DFT results

formula; space group; system; functional; result; lab value
hexagonal Gd2O3; P-3m1; -2.4% biaxial strain in the (10-10) plane; PET-OMat-S (machine-learned potential); lowest q = 0 optical phonon frequency ν_opt (minus sign if imaginary) 102.6 cm⁻¹; -
orthorhombic Co₂C; Pnnm; -; MACE-MPA-0 (machine-learned potential); lowest q = 0 optical phonon frequency ν_opt (minus sign if imaginary) 89.69 cm⁻¹; -
CaZrP; P4/nmm; -; PET-MAD-S 1.6 (machine-learned potential); lowest q = 0 optical phonon frequency ν_opt (minus sign if imaginary) 151.5 cm⁻¹; -
3R graphite (C); -; -0.8% biaxial strain in the (0001) plane; rev-vdW-DF2; lowest q = 0 optical phonon frequency ν_opt (minus sign if imaginary) 850.8 cm⁻¹; -
MgZn2Al3; Cmmm; on the lattice of MgZn2Ga3; DFT-PBEsol; lowest q = 0 optical phonon frequency ν_opt (minus sign if imaginary) 92.32 cm⁻¹; -
orthorhombic Mg₂PN₃; Cmc2₁; -0.5% uniaxial strain along [001]; r²SCAN+D3(BJ); "lowest q = 0 optical phonon frequency ν_opt (minus sign if imaginary) 245.2 cm⁻¹; direction-averaged optical dielectric constant 3.956; direction-averaged n(0) 1.989"; -
tetragonal Ca₂SeH₂; I4/mmm; -; DFT-PBEsol; "lowest q = 0 optical phonon frequency ν_opt (minus sign if imaginary) 121.4 cm⁻¹; direction-averaged optical dielectric constant 5.778; direction-averaged n(0) 2.404; birefringence Δn (ne − no) 0.029"; -
rhombohedral Hf₃Si₄C₇; R3m; -; MACE-MPA-0 (machine-learned potential); lowest q = 0 optical phonon frequency ν_opt (minus sign if imaginary) -30.11 cm⁻¹; -
tetragonal MgB₂GeN₄; I4̄2m; at 8 GPa; DFT (r2SCAN); "lowest q = 0 optical phonon frequency ν_opt (minus sign if imaginary) 329.9 cm⁻¹; direction-averaged optical dielectric constant 4.966; direction-averaged n(0) 2.228; birefringence Δn (ne − no) 0.097"; -
orthorhombic Ti₄N₃; Cmmm; -1.5% uniaxial strain along [010]; DFT-PBEsol; lowest q = 0 optical phonon frequency ν_opt (minus sign if imaginary) 227.9 cm⁻¹; -
cubic CuPd₂Sn; Fm3̄m; on the lattice of HfPd2Sn; PET-OMat-S (machine-learned potential); lowest q = 0 optical phonon frequency ν_opt (minus sign if imaginary) 63.43 cm⁻¹; -
CuTa2Sb3; P-4m2; -; hybrid DFT (HSE06); lowest q = 0 optical phonon frequency ν_opt (minus sign if imaginary) 86.05 cm⁻¹; -
monoclinic BaSr₄N₂Se₂; C2/m; on the lattice of BaSr4N2S2; DFT-PBEsol; lowest q = 0 optical phonon frequency ν_opt (minus sign if imaginary) 30.78 cm⁻¹; -
monoclinic Ta₂WO₈; Cm; +2.25% biaxial strain in the (001) plane; DFT-PBEsol; lowest q = 0 optical phonon frequency ν_opt (minus sign if imaginary) -285.2 cm⁻¹; -
L12 TiRh₃; -; +3% uniaxial strain along [111], other dimensions held; BEEF-vdW; lowest q = 0 optical phonon frequency ν_opt (minus sign if imaginary) 134.5 cm⁻¹; -
rhombohedral PdAg₂Sn₄; R3̄m; on the lattice of PdCu2Sn4; DFT (r2SCAN); lowest q = 0 optical phonon frequency ν_opt (minus sign if imaginary) 50.36 cm⁻¹; -
W3S8O; Cmmm; -; DFT-PBEsol; lowest q = 0 optical phonon frequency ν_opt (minus sign if imaginary) -458.5 cm⁻¹; -
Al2Tl2SSe3; P3m1; -; MACE-MPA-0 (machine-learned potential); lowest q = 0 optical phonon frequency ν_opt (minus sign if imaginary) 25.43 cm⁻¹; -
orthorhombic AgHS; Aem2; +1.5% biaxial strain in the (100) plane; PET-OMat-S+D3(BJ) (machine-learned potential); lowest q = 0 optical phonon frequency ν_opt (minus sign if imaginary) 40.34 cm⁻¹; -
rhombohedral Mg₄SnSSe₄; R3m; -; DFT (r2SCAN); lowest q = 0 optical phonon frequency ν_opt (minus sign if imaginary) 47.51 cm⁻¹; -
D022 TaAl3; I4/mmm; -1.5% biaxial strain in the (100) plane; hybrid DFT (HSE06); lowest q = 0 optical phonon frequency ν_opt (minus sign if imaginary) 172.3 cm⁻¹; -
orthorhombic TiMo₃; Immm; -; DFT (r2SCAN); lowest q = 0 optical phonon frequency ν_opt (minus sign if imaginary) 184.8 cm⁻¹; -
tetragonal GeO₂; I4̄m2; -; DFT (r2SCAN); "lowest q = 0 optical phonon frequency ν_opt (minus sign if imaginary) 14.62 cm⁻¹; lattice thermal conductivity (κxx + κyy + κzz)/3 at 300 K 6.473 W m-1 K-1; phonon thermal conductivity perpendicular to the c-axis at 300 K 4.704 W m-1 K-1; c-axis component of the lattice thermal conductivity tensor at 300 K 10.01 W m-1 K-1; directionally averaged lattice thermal conductivity at 300 K without isotope scattering 6.540 W m-1 K-1"; GeO2 (P42/mnm): thermal conductivity 52.9 W/(m K) (film, 1100 nm, along c, 300 K, time-domain thermoreflectance)
2H-WTe₂; -; +0.8% biaxial strain in the (0001) plane; rVV10; lowest q = 0 optical phonon frequency ν_opt (minus sign if imaginary) 20.93 cm⁻¹; -